{"formula": "C11H21N3", "sg": "Cc", "xc": "r²SCAN+rVV10", "energy above the convex hull [meV atom⁻¹]": 101, "cohesive energy of the solid [eV atom⁻¹]": 4.37, "crystallographic density D_x [g/cc]": 1.19}
{"formula": "EuTh4As5", "sg": "No. 12", "xc": "r²SCAN+rVV10", "mean atomic volume [Å³ per atom]": 27.1}
{"formula": "Yb2PdGe6", "sg": "No. 38", "xc": "DFT (r2SCAN)", "calculated band gap in the presence of spin-orbit coupling [eV]": 0.00}
{"formula": "TiFeSn", "sg": "Pnma", "xc": "DFT (r2SCAN)", "g(E_F) [per eV per atom]": 0.40}
{"formula": "fluorite-type PbO2", "case": "at 3 GPa", "xc": "DFT (r2SCAN)", "mean atomic volume [Å³ per atom]": 12.4, "expt.": "PbO2 (P42/mnm) at ambient pressure: volume 13.87 Å³/atom (diffraction)"}
{"formula": "Co8NiB2Si4", "sg": "No. 121", "case": "Co_B (q = 0) defect, 30-atom cell, from the pure elements", "xc": "hybrid DFT (HSE06)", "remark": "doubtful: it includes the strain energy of another functional's geometry", "E_form [eV]": -3.97}
{"formula": "Ba2CuWO6", "sg": "No. 139", "xc": "DFT (r2SCAN)", "rigidity modulus [GPa]": 64.1, "E [GPa]": 165, "Poisson ratio": 0.29, "crystallographic density D_x [g/cc]": 7.61, "bulk modulus of elasticity [GPa]": 120, "A^U": 0.62}
{"formula": "Na2PdH4(100) surface", "sg": "No. 139", "case": "13.1 Å film", "xc": "DFT-LDA", "remark": "doubtful: it includes the strain energy of another functional's geometry", "surface energy [J/m2]": 0.39}